Calculated properties

NaCaBeSi2O6F (P212121) / DFT (r2SCAN) / density-of-states mass of conduction electrons: 0.50 m0 / conduction-band effective DOS at 300 K: 9e+18 per cm³ / energy separation to the next conduction band: 1.31 eV / valence-band hole effective mass: 9.2 m0 / hole density-of-states effective mass: 15 m0 / effective density of states in the valence band at 300 K: 1.5e+21 per cm³
NiPt3Zn (C2/m) / DFT (r2SCAN) / orbital-resolved DOS at E_F for Ni 3d (eV⁻¹ per Ni atom): 1.10 / orbital-resolved DOS at E_F for Pt 5d (eV⁻¹ per Pt atom): 0.64 / orbital-resolved DOS at E_F for Zn 3d (eV⁻¹ per Zn atom): 0.012
NiCu₂Al (I4/mmm, tetragonal) / EAM (force field) (remark: doubtful: it relaxed to a cell whose proportions differ from the given one's by over 8%) / elastic modulus C44: 44.72 GPa / ν_H: 0.367
Ba₃Ca₂Si₂N₆ (C2/c, monoclinic) / DFT (r2SCAN) / ⟨ħω_LO⟩: 48 meV
MoCr₄Ru (F4̄3m, cubic) / DFT (r2SCAN) / avg. Bader vol. (Mo): 15.0 Å3 / avg. Bader vol. (Cr): 10.7 Å3 / avg. Bader vol. (Ru): 17.1 Å3
Ca₂Co₂RhIr₂B₄ (Fmmm, orthorhombic) / DFT (r2SCAN) / magnitude of C_Q(B): 0.685 MHz / highest B NQR frequency: 0.345 MHz
I41/amd HfSiO4(110) on P63/mmc Ti(10-10) / r2SCAN+rVV10 (remark: this method missed its lab check) / zero-frequency relative permittivity of the film in the normal direction: 11.4
PbSe (P63/mmc) / PET-OMAD-S (machine-learned potential) (remark: without LO-TO splitting) / top zone-centre optical mode: 136 cm-1
Ba₆Mg₇F₂₆ (Immm, orthorhombic), (123) surface / DFT (r2SCAN) / surface ionisation energy: 8.18 eV
Li₂Cu₃SbO₈ (R3̄, rhombohedral) / DFT (r2SCAN) / occupation n_2p per O atom: 5.0 / barycentre of the filled part of the O 2p band referenced to the valence band edge E_v: -3.05 eV
Y₂ScZrO (P4/mmm, tetragonal) / DFT (r2SCAN) / volume: 21.8 Å³ per atom
MnAu8Cu2, (110) film, about 8 Å thick (on the ordered crystal's own axes), with Pd for the outermost Au / DFT-PBEsol (remark: doubtful: the result may have an error that comes from the set-up or the analysis) / maximum spin magnetic moment on a single atom: 4.049 μB
Ti₂ZnGa₃ (Cmmm, orthorhombic) / DFT (r2SCAN) / stiffness matrix element C11: 221 GPa / stiffness matrix element C12: 66.4 GPa / stiffness matrix element C13: 83.3 GPa / stiffness matrix element C22: 218 GPa / stiffness matrix element C23: 70.1 GPa / stiffness matrix element C33: 198 GPa
BaVF₇ (P2₁/m, monoclinic) / DFT (r2SCAN) / rms vibrational amplitude of Ba in the a direction at 298 K: 0.112 Å / rms displacement of Ba along the b axis at 298 K: 0.105 Å / root mean square atomic displacement (Ba, ∥ c, 298 K): 0.096 Å / rms vibrational amplitude of V in the a direction at 298 K: 0.094 Å / rms displacement of V along the b axis at 298 K: 0.094 Å / root mean square atomic displacement (V, ∥ c, 298 K): 0.094 Å
CaSi2 (P4332) / DFT-PBEsol / volume: 21.0 Å³ per atom; vs observed: CaSi2 (P-3m1): volume = 22.25 Å³/atom (diffraction)
AlB (R3m, rhombohedral) / DFT-PBEsol / resistivity ρ at 300 K: 7.3 μΩ-cm